Calculated properties

| Compound | Symmetry | System | measured | Method | Remark | Result |
|---|---|---|---|---|---|---|
| zinc-blende GaSb | F-43m | at 1 GPa | GaSb (F-43m) at ambient pressure: hole mass = 0.06 m_e (smallest effective mass) | DFT-LDA | doubtful: the gap is so narrow that the bands may be inverted | m_h* (harmonic average over directions) 0.041 m_0 |
| In3 Pt2 (10-10) surface | P-3m1 | - | - | DFT (PBE) | - | γ_surf 0.8 J/m2 |
| As1 Cs1 Mn4 N2 | P4/mmm | - | - | r2SCAN meta-GGA | - | calculated VBM–CBM gap 0.0 eV |
| Ca1 Nd1 Ni2 | R3m | - | - | r2SCAN, with faces that a learned potential relaxed and DFT didn't | - | 5 nm particle formation energy from slabs optimized with a machine learning potential rather than DFT -0.015 eV/atom |
| Ca1 F5 Li2 Na1 | P4/mmm | - | - | PBEsol, harmonic | - | softest optical mode frequency at q = 0 in GGA-PBEsol (negative if unstable) -72 cm^-1; highest Γ-point phonon frequency without LO-TO splitting (PBEsol) 573 cm^-1; lowest cell-doubling zone-boundary phonon frequency from PBEsol (imaginary frequencies given as negative) -79 cm^-1; PBEsol frequency of the most unstable phonon mode (negative, or 0 if no mode is unstable) -79 cm^-1; upper edge of the PBEsol phonon spectrum 646 cm^-1 |
| Rb2NaP | P63/mmc | - | - | HSE06 hybrid DFT | - | calculated min. direct gap 0.83 eV; theoretical density 2.73 g cm⁻³ |
| Bi1 Li3 | R3m | - | - | DFT (PBE) | - | magnetic moment per atom 0.0 μB/atom |
| Cd2 Li2 Zn1 | P4/m | - | - | r2SCAN meta-GGA | - | volume per atom 17 Å3/atom |
| Pd4BiAs3 | Imm2 | - | - | isotropic Eliashberg theory in PBEsol | - | isotropic Eliashberg T_c 0.6 K |
| Br2 I2 Se3 | C2/m | - | - | r2SCAN+rVV10 | - | magnetic moment per atom 0.0 μB/atom |
| fluorite-type SnO2 | Fm-3m | - | SnO2 (P42/mnm): volume = 11.92 Å³/atom (diffraction) | MACE-MPA-0 (machine-learned potential) | - | volume per atom 11 Å3/atom |
| As2 Mg3 | C2/m | - | - | DFT (PBEsol) | - | compression modulus 57 GPa |
| H1 K3 Te1 | Pm-3m | - | - | r2SCAN+rVV10 | - | volume per atom 30 Å3/atom |
| Be4 F6 O1 | C2 | - | - | r2SCAN meta-GGA | - | volume per atom 10 Å3/atom |
| Ni2CoS4 | Imma | - | - | r2SCAN meta-GGA | - | volume per atom 15 Å3/atom |
| Ba2BiScO6 | Fm-3m | - | - | r2SCAN meta-GGA | - | volume per atom 15 Å3/atom |
| LiZnP | F-43m | - | - | r2SCAN meta-GGA | - | theoretical density 3.69 g cm⁻³; energy relative to competing phases -132 meV atom⁻¹; cohesive energy 2.80 eV/atom |
| Ca1 Ni2 Rh1 | R-3m | - | - | DFT (PBE) | - | formation energy from the elements -0.2 eV/atom |
| defect chalcopyrite CdGa2S4 | I-4 | at 6 GPa | CdGa2S4 (phase not stated) at ambient pressure: Debye temperature = 394 K (100 K, calorimetric, effective value from heat capacity at the stated temperature) | PET-OMAD-S (machine-learned potential) | - | C44 40.25 GPa; Voigt-Reuss-Hill Poisson ratio ν_VRH 0.331; v_L (polycrystal) 4.683 km/s; polycrystalline transverse sound velocity 2.351 km/s; θ_D from the mean sound velocity 290.5 K |
| TiNbSi2 | Immm | -3.6% uniaxial strain along [010] | - | optB88-vdW | - | N(E) within ~0.2 eV of E_F 0.555 states/eV per atom; ⟨v_F⟩ 5.075 10⁵ m/s |
| double perovskite Ba2CdWO6 | - | - | - | HSE06 hybrid DFT | - | calculated min. direct gap 4.80 eV; theoretical density 7.60 g cm⁻³; energy relative to competing phases -27 meV atom⁻¹ |
| Ba1 Mo1 O6 Sr1 Ta1 | P4/nmm | - | - | r2SCAN meta-GGA | - | volume per atom 13 Å3/atom |
| As1 Na2 Rb1 | Fm-3m | - | - | HSE06 hybrid DFT | - | calculated min. direct gap 1.15 eV |
| O6 Pa1 Sc1 Sr2 | P21/c | - | - | r2SCAN meta-GGA | - | magnetic moment per atom 0.0 μB/atom |
| tetragonal PdO | P42/mmc | spin-restricted | - | r2SCAN meta-GGA | - | shear modulus G 36 GPa; modulus of elasticity 102 GPa |
| Pt1 Rh1 Te2 | R3m | - | - | r2SCAN+rVV10 | - | theoretical density 10.21 g cm⁻³; energy relative to competing phases 108 meV atom⁻¹; cohesive energy 4.51 eV/atom; Fermi-level density of states 0.54 per eV per atom |
| Be1 F1 H1 | P21/c | - | - | HSE06 hybrid DFT | - | calculated min. direct gap 7.46 eV |
| Te1 Zn1 | - | under uniaxial strain of +2% in the [111] direction | unstrained Te1 Zn1 (cubic, F-43m): band gap = 2.2 eV (298 K) | HSE06 hybrid DFT | - | calculated smallest direct gap 2.150 eV |
| Mg4 O5 Zn1 | I4/m | - | - | r2SCAN meta-GGA | - | formation energy from the elements -2.7 eV/atom |
| ringwoodite (Mg2SiO4) | - | - | - | r2SCAN meta-GGA | - | CBM effective mass 0.40 m_0 |
| crystal of WS2 with niobium doping of 10^19.5 per cm³, thermally annealed at 425 °C following 1000 °C growth at anion share 0.75 under hydrogen at 10^−3.5 bar | - | - | - | VASP (PBEsol) | hydrogen from H2 or its compound with the anion, whichever gives it the lower chemical potential | log₁₀ of the hole density in cm⁻³ 18.99; chemical-potential supersaturation -0.852 eV |
| Se1 Zn1 | - | - | bulk modulus = 62.4 GPa | DFT-LDA | - | compression modulus 72 GPa |